Calculations on Ag2Ni(BO3)2 (space group C2/m) with r2SCAN+U shifted to the HSE06 gap yield a refractive index in the long-wavelength limit of 2.77, a clamped-ion dielectric permittivity ε(∞) of 7.65, a refractive index at a wavelength of 589 nm of 2.59, an optical birefringence (λ → ∞) of 1.497, a birefringence at a wavelength of 589 nm of 1.488 and a threshold energy for direct absorption of 1 per micrometer of 1.43 eV.
With r2SCAN shifted to the HSE06 gap, we obtain for AgGe₂O₂(AsO₄) (space group C2/c) a refractive index in the long-wavelength limit of 1.92, a clamped-ion dielectric permittivity ε(∞) of 3.68, a refractive index at a wavelength of 589 nm of 1.96, an optical birefringence (λ → ∞) of 0.115, a birefringence at a wavelength of 589 nm of 0.126 and a V_d of 29.
With r2SCAN+rVV10 shifted to the HSE06 gap, we obtain for NbF5 (space group Pmc21) a refractive index in the long-wavelength limit of 1.52, a clamped-ion dielectric permittivity ε(∞) of 2.31, a refractive index at a wavelength of 589 nm of 1.53, an optical birefringence (λ → ∞) of 0.018, a birefringence at a wavelength of 589 nm of 0.019 and a V_d of 53.
With r2SCAN+U shifted to the HSE06 gap, we obtain for Sr3PbNiO6 (space group R-3c) a refractive index in the long-wavelength limit of 2.08, a clamped-ion dielectric permittivity ε(∞) of 4.31, a refractive index at a wavelength of 589 nm of 2.17, an optical birefringence (λ → ∞) of 0.157, a birefringence at a wavelength of 589 nm of 0.178 and a threshold energy for direct absorption of 1 per micrometer of 2.87 eV.
With r2SCAN shifted to the HSE06 gap, we obtain for CaSn(BO₃)₂ (space group R3̄) a refractive index in the long-wavelength limit of 1.72, a clamped-ion dielectric permittivity ε(∞) of 2.97, a refractive index at a wavelength of 589 nm of 1.74, an optical birefringence (λ → ∞) of 0.074, a birefringence at a wavelength of 589 nm of 0.078 and a V_d of 61. Experimentally, CaSn(BO3)2 (R-3) has a refractive index of 1.66 (at 589 nm, along c, mineral optical data) and a size of the birefringence of 0.118 (nordenskioldine).
With r2SCAN shifted to the HSE06 gap, we obtain for lithium peroxide (Li₂O₂) (space group P6̄m2) a refractive index in the long-wavelength limit of 1.64, a clamped-ion dielectric permittivity ε(∞) of 2.69, a refractive index at a wavelength of 589 nm of 1.66, an optical birefringence (λ → ∞) of 0.368, a birefringence at a wavelength of 589 nm of 0.385 and a V_d of 56.
Calculations on Ni(SO₄)₂ (space group R3) with r2SCAN+U shifted to the HSE06 gap yield a refractive index in the long-wavelength limit of 1.84, a clamped-ion dielectric permittivity ε(∞) of 3.37, a refractive index at a wavelength of 589 nm of 1.91, an optical birefringence (λ → ∞) of 0.048, a birefringence at a wavelength of 589 nm of 0.118 and a threshold energy for direct absorption of 1 per micrometer of 1.58 eV.
With r2SCAN+rVV10 shifted to the HSE06 gap, we obtain for Mg₃Ga₂Cl₈ (space group C2/m) a refractive index in the long-wavelength limit of 1.81, a clamped-ion dielectric permittivity ε(∞) of 3.27, a refractive index at a wavelength of 589 nm of 1.85, an optical birefringence (λ → ∞) of 0.029, a birefringence at a wavelength of 589 nm of 0.032 and a V_d of 27.
With r2SCAN+rVV10 shifted to the HSE06 gap, we obtain for C10H10CuN4O6 (space group P21/c) a refractive index in the long-wavelength limit of 1.75, a clamped-ion dielectric permittivity ε(∞) of 3.06, a refractive index at a wavelength of 589 nm of 1.78, an optical birefringence (λ → ∞) of 0.350, a birefringence at a wavelength of 589 nm of 0.371 and a V_d of 31.
With r2SCAN+rVV10 shifted to the HSE06 gap, we obtain for RbLaIn₂Cl₆ (space group R3) a refractive index in the long-wavelength limit of 1.86, a clamped-ion dielectric permittivity ε(∞) of 3.46, a refractive index at a wavelength of 589 nm of 1.92, an optical birefringence (λ → ∞) of 0.007, a birefringence at a wavelength of 589 nm of 0.006 and a V_d of 21.
Calculations on K₂Co₂PaO₆ (space group P1) with r2SCAN+U shifted to the HSE06 gap yield a refractive index in the long-wavelength limit of 1.94, a clamped-ion dielectric permittivity ε(∞) of 3.78, a refractive index at a wavelength of 589 nm of 2.03, an optical birefringence (λ → ∞) of 0.167, a birefringence at a wavelength of 589 nm of 0.211 and a threshold energy for direct absorption of 1 per micrometer of 2.92 eV.
With r2SCAN shifted to the HSE06 gap, we obtain for Li2CaPuS4 (space group I-4m2) a refractive index in the long-wavelength limit of 2.47, a clamped-ion dielectric permittivity ε(∞) of 6.11, a refractive index at a wavelength of 589 nm of 2.90, an optical birefringence (λ → ∞) of 0.171, a birefringence at a wavelength of 589 nm of 0.331 and a threshold energy for direct absorption of 1 per micrometer of 1.78 eV.
Calculations on C₇H₉N₃O₂ (space group P1̄) with r2SCAN+rVV10 shifted to the HSE06 gap yield a refractive index in the long-wavelength limit of 1.83, a clamped-ion dielectric permittivity ε(∞) of 3.35, a refractive index at a wavelength of 589 nm of 1.92, an optical birefringence (λ → ∞) of 0.714, a birefringence at a wavelength of 589 nm of 0.874 and a threshold energy for direct absorption of 1 per micrometer of 3.68 eV.
With r2SCAN+rVV10 shifted to the HSE06 gap, we obtain for Ti₃Sn₅S₁₂ (space group Pm) a refractive index in the long-wavelength limit of 3.33, a clamped-ion dielectric permittivity ε(∞) of 11.1, a refractive index at a wavelength of 589 nm of 4.07, an optical birefringence (λ → ∞) of 0.132, a birefringence at a wavelength of 589 nm of 0.197 and a threshold energy for direct absorption of 1 per micrometer of 1.13 eV.
Calculations on Sr₂DyCu₂GaO₇ (space group Ima2) with r2SCAN shifted to the HSE06 gap yield a refractive index in the long-wavelength limit of 2.11, a clamped-ion dielectric permittivity ε(∞) of 4.44, a refractive index at a wavelength of 589 nm of 2.23, an optical birefringence (λ → ∞) of 0.314, a birefringence at a wavelength of 589 nm of 0.439 and a V_d of 10.
Calculations on Cu₁₀Mn₂Sb₄S₁₃ (space group I4̄2m) with r2SCAN shifted to the HSE06 gap yield a refractive index in the long-wavelength limit of 3.03, a clamped-ion dielectric permittivity ε(∞) of 9.20, a refractive index at a wavelength of 589 nm of 3.68, an optical birefringence (λ → ∞) of 0.003, a birefringence at a wavelength of 589 nm of 0.106 and a threshold energy for direct absorption of 1 per micrometer of 1.85 eV.
Calculations on BaMn(PO₄)F₂ (space group P2₁/c) with r2SCAN+U shifted to the HSE06 gap yield a refractive index in the long-wavelength limit of 1.73, a clamped-ion dielectric permittivity ε(∞) of 2.99, a refractive index at a wavelength of 589 nm of 1.76, an optical birefringence (λ → ∞) of 0.152, a birefringence at a wavelength of 589 nm of 0.181 and a V_d of 30.
Calculations on RaSrHfSnO₆ (space group F4̄3m) with r2SCAN shifted to the HSE06 gap yield a refractive index in the long-wavelength limit of 1.97, a clamped-ion dielectric permittivity ε(∞) of 3.87, a refractive index at a wavelength of 589 nm of 2.00, a V_d of 45, a threshold energy for direct absorption of 1 per micrometer of 5.91 eV and a calculated excess of the optical onset over the energy gap of 0.34 eV.
Calculations on K₃Bi₃TiS₈ (space group R3̄m) with r2SCAN+rVV10 shifted to the HSE06 gap yield a refractive index in the long-wavelength limit of 2.82, a clamped-ion dielectric permittivity ε(∞) of 7.97, a refractive index at a wavelength of 589 nm of 4.20, an optical birefringence (λ → ∞) of 0.598, a birefringence at a wavelength of 589 nm of 2.342 and a threshold energy for direct absorption of 1 per micrometer of 2.02 eV.
Calculations on Si(PO4)(OH) (space group C2/c) with r2SCAN shifted to the HSE06 gap yield a refractive index in the long-wavelength limit of 1.65, a clamped-ion dielectric permittivity ε(∞) of 2.71, a refractive index at a wavelength of 589 nm of 1.66, an optical birefringence (λ → ∞) of 0.036, a birefringence at a wavelength of 589 nm of 0.036 and a V_d of 100.
With r2SCAN+U+rVV10 shifted to the HSE06 gap, we obtain for TiAtCl₂ (space group Amm2) a refractive index in the long-wavelength limit of 2.13, a clamped-ion dielectric permittivity ε(∞) of 4.55, a refractive index at a wavelength of 589 nm of 2.35, an optical birefringence (λ → ∞) of 0.167, a birefringence at a wavelength of 589 nm of 0.257 and a threshold energy for direct absorption of 1 per micrometer of 2.34 eV.
With r2SCAN+rVV10 shifted to the HSE06 gap, we obtain for Na₄YNp₃Se₈ (space group R3̄m) a refractive index in the long-wavelength limit of 2.49, a clamped-ion dielectric permittivity ε(∞) of 6.19, a refractive index at a wavelength of 589 nm of 3.01, an optical birefringence (λ → ∞) of 0.342, a birefringence at a wavelength of 589 nm of 0.848 and a threshold energy for direct absorption of 1 per micrometer of 1.91 eV.
With r2SCAN+U+rVV10 shifted to the HSE06 gap, we obtain for Cr₃TeBr₇ (space group P3m1) a refractive index in the long-wavelength limit of 2.37, a clamped-ion dielectric permittivity ε(∞) of 5.59, a refractive index at a wavelength of 589 nm of 2.67, an optical birefringence (λ → ∞) of 0.123, a birefringence at a wavelength of 589 nm of 0.205 and a threshold energy for direct absorption of 1 per micrometer of 2.40 eV.
With r2SCAN+rVV10 shifted to the HSE06 gap, we obtain for Cs(O2)4 (space group Immm) a refractive index in the long-wavelength limit of 2.14, a clamped-ion dielectric permittivity ε(∞) of 4.56, an optical birefringence (λ → ∞) of 0.698, a birefringence at a wavelength of 589 nm of 5.786 and a threshold energy for direct absorption of 1 per micrometer of 1.51 eV.